DFT results

| crystal | space group | system | method | remark | result | observed |
|---|---|---|---|---|---|---|
| Zr₂Nb₃Ge₄ | P2₁/c, #14 | - | r2SCAN meta-GGA | - | unscreened plasma frequency 3.18 eV; square root of the mean-square Fermi velocity 4.48 ×10⁵ m/s; ρλ 22.8 ×10⁻¹⁶ Ω m²; lowest Drude plasma frequency 2.98 eV; max. plasma freq. 3.44 eV; ρλ product along the best axis 20.1 ×10⁻¹⁶ Ω m² | - |
| NbAl₆ | C2/m, #12 | uniaxial strain ε = +0.8% along [001] | HSE06 hybrid DFT | - | DOS near EF (about ±0.2 eV) 0.313 states/eV per atom; energy relative to the unstrained structure 0.521 meV/atom; stress along the uniaxial loading direction (positive for tension) 1.469 GPa | - |
| amorphous Si:H (49 at.% H, density 1.760 g/cm³) | - | - | r²SCAN with HSE06's shift | a learned potential made the glass; this method failed a lab check: refractive index | optical constant n at 633 nm 2.862 | - |
| C3H7NO2 | P-1 | - | DFT-LDA | - | atomic volume 8.0 Å³/atom | volume 9.91 Å³/atom (diffraction) |
| YAsS₃ | Ama2, #40 | - | r²SCAN+rVV10 | - | Y-site Vzz -5.37 ×10²¹ V/m²; Y quadrupolar asymmetry parameter ηQ 0.70; As-site Vzz -15.3 ×10²¹ V/m²; As quadrupolar asymmetry parameter ηQ 0.03; magnitude of the As quadrupole coupling constant 115 MHz; highest As NQR frequency 57.6 MHz | - |
| La₂Sn₃SiSb₂ | Fmmm, #69 | - | PET-OMat-S (machine-learned potential) | - | heat of formation -0.49 eV/atom | - |
| BaCaGa₄O₈ | P-31m, #162 | - | r2SCAN meta-GGA | - | barium 5p occupation number per atom 5.9; occupied Ba 5p band center relative to the valence band maximum -10.64 eV; gallium 4s occupation number per atom 0.5; occupied Ga 4s band center relative to the valence band maximum -5.42 eV; gallium 4p occupation number per atom 0.8; occupied Ga 4p band center relative to the valence band maximum -3.11 eV | - |
| HfZr₄N₅ | I4/m, #87 | - | r2SCAN meta-GGA | metallic, and in good metals electrons carry most of the heat | B/G 1.70; longitudinal wave speed cL 7.48 km s⁻¹; transverse acoustic velocity 4.29 km s⁻¹; average speed of sound 4.77 km s⁻¹; θ_Debye 620 K; glass limit of κ_lat 1.7 W m-1 K-1 | - |
| SrAu₂Si₂ | I4/mmm, #139 | - | r2SCAN meta-GGA | - | 450 nm reflectance 48 %; 550 nm reflectance 41 %; 633 nm reflectance 47 %; 650 nm reflectance 48 % | - |
| Ta₄Nb₅In | P4/mmm, #123 | - | r2SCAN meta-GGA | - | absorption cross section per unit volume of a small sphere in water from 400 to 700 nm 15 μm²/μm³; absorption cross section per unit volume of a small sphere in water from 700 to 1350 nm 4.2 μm²/μm³ | - |
| Y₃PdSe₂ | Fddd, #70 | - | r2SCAN meta-GGA | - | atomic volume 24.4 Å³/atom | - |
| corundum-type In2O3 | R-3c | electrons | HSE06+SOC | - | thermoelectric power at 600 K and a carrier density of 1e+18 cm⁻³ -382 μV K⁻¹; thermoelectric power at 600 K and a carrier density of 1e+19 cm⁻³ -194 μV K⁻¹; thermoelectric power at 600 K and a carrier density of 1e+20 cm⁻³ -60 μV K⁻¹ | - |
| SrCaZnSbP | Cmc2₁, #36 | temp. 600 K | r²SCAN+rVV10 | - | cubic-to-harmonic force ratio in percent at classical thermal displacements 27; percent 4-phonon contribution to τ⁻¹ of heat-carrying phonons 16; off-diagonal contribution to lattice thermal conductivity in percent 17 | - |
| Y₃Ni₈Cu | R3m, #160 | - | r2SCAN meta-GGA | - | maximum ρλ over the transport axes 20.2 ×10⁻¹⁶ Ω m²; transport spin polarization Pt -9 % | - |
| Ta3Mo5 | Fmmm | - | r2SCAN meta-GGA | - | room-temperature resistivity 5.6 μΩ·cm | - |
| BeAlSiO4(OH) | P21/c | (12-1) surface, ending in Be (out of BeO3) over 2 O, BeH, 3 O (out of BeO3) and O | r2SCAN meta-GGA | - | displacement of surface beryllium atoms away from the middle of the slab -0.76 angstrom | - |
| Pt5Ga | C2/m | - | r2SCAN meta-GGA | metallic, and in good metals electrons carry most of the heat | B/G 5.03; longitudinal wave speed cL 4.04 km s⁻¹; transverse acoustic velocity 1.60 km s⁻¹; average speed of sound 1.81 km s⁻¹; θ_Debye 219 K; glass limit of κ_lat 0.66 W m-1 K-1 | - |
| Mg2CuAlSe4 | I-42m | - | DFT (PBEsol) | - | K0 58 GPa | - |
| Ba2SrO3 | Immm | N on O's site, site 2d at 0.5 0 0.5, in the growth that favours it most | r²SCAN with HSE06 band edges | - | formation energy (charge 0, Fermi level at VBM) 1.19 eV; formation energy (charge -1, Fermi level at VBM) 3.40 eV | - |
| Mg₅Pt₆Ag | Immm, #71 | - | r2SCAN meta-GGA | - | atomic volume 15.6 Å³/atom | - |
| Mn | I-43m, #217 | Ga_Mn center (site 4 of 4), 1/29 substitution | DFT (PBEsol) | doubtful: the cells may be in different spin or electronic states, so their differences needn't come from the stated change | ΔE_sub 0.05 eV | - |
| amorphous IGTO (In:Ga:Sn = 57:24:19) | - | - | r²SCAN+rVV10 | a learned potential made the glass | Cahill-Pohl lower limit to the thermal conductivity at room temperature 0.95 W m-1 K-1; high-temperature amorphous limit of thermal conductivity (Cahill–Pohl) 1.1 W m-1 K-1; longitudinal sound speed cL 5.22 km s⁻¹; transverse speed of sound 2.63 km s⁻¹ | - |
| W₃N/HfSiO₄ | - | - | r²SCAN with HSE06 band edges | a learned potential made the glass; doubtful | p-type barrier height 4.46 eV | - |
| SiAs₄S₄ | I-4, #82 | carriers: holes | a thermal average over PBEsol's bands (fitted to HSE06's, with spin-orbit coupling) | - | hole transport effective mass m*σ from HSE06 bands 0.811 m_0 | - |